{"compound": "vanadium(V) oxide", "space_group": "P2_1/c, monoclinic", "method": "DFT-HSE06", "calculated band gap Eg [eV]": 2.48, "experiment": "V2O5 (orthorhombic layered (Pmmn)): optical gap = 2.24 eV (optical transmission)"}
{"compound": "CuLaO8W2", "space_group": "P-1, triclinic", "method": "DFT-HSE06", "calculated band gap Eg [eV]": 2.93}
{"compound": "Ca2InO6Sb", "space_group": "C2/m, monoclinic", "method": "RS-DDH", "calculated band gap Eg [eV]": 4.66, "experiment": "Ca2InO6Sb (P21/c): band gap = 4.5 eV (powder, diffuse reflectance)"}
{"compound": "Cu2GaAlTe4", "space_group": "I-42m", "method": "DFT (LDA)", "calculated band gap Eg [eV]": 0.17, "experiment": "Cu2GaAlTe4 (alloy, I-42d): band gap = 1.65 eV (film, optical absorption)"}
{"compound": "Se9Ta2", "space_group": "C2/c, monoclinic", "method": "DFT-HSE06", "calculated band gap Eg [eV]": 1.11}
{"compound": "FeO8RbS2", "space_group": "P-3, trigonal", "method": "DFT-HSE06", "calculated band gap Eg [eV]": 3.73}
{"compound": "Cu2MnZn6", "space_group": "C2/m, monoclinic", "system": "(0 1 0) slab, 5.7-Å-thick slab", "method": "DFT-HSE06", "remark": "not the ground state", "calculated band gap Eg [eV]": 0.00}
{"compound": "As2CdGe2P2Zn", "space_group": "C2, monoclinic", "method": "DFT (LDA)", "calculated band gap Eg [eV]": 0.39}
{"compound": "ilmenite cadmium metastannate", "space_group": "R-3, rhombohedral", "system": "uniaxial strain ε = +1.5% along [11-20]", "method": "DD-r2SCANH", "calculated band gap Eg [eV]": 3.68, "experiment": "unstrained CdSnO3 (ilmenite, R-3): band gap = 3.07 eV"}
{"compound": "AlGaTe3", "space_group": "Cc, monoclinic", "system": "under biaxial strain of +2% in the (100) plane, other dimensions fixed", "method": "HSE12s", "calculated band gap Eg [eV]": 1.21}
{"compound": "Cd2O6SbY", "space_group": "R3, rhombohedral", "method": "GW (G₀W₀@HSE06)", "calculated band gap Eg [eV]": 4.11}
{"compound": "GeIr5Sc2Si2", "space_group": "P4/mbm, tetragonal", "method": "DFT-r2SCAN", "calculated band gap Eg [eV]": 0.00}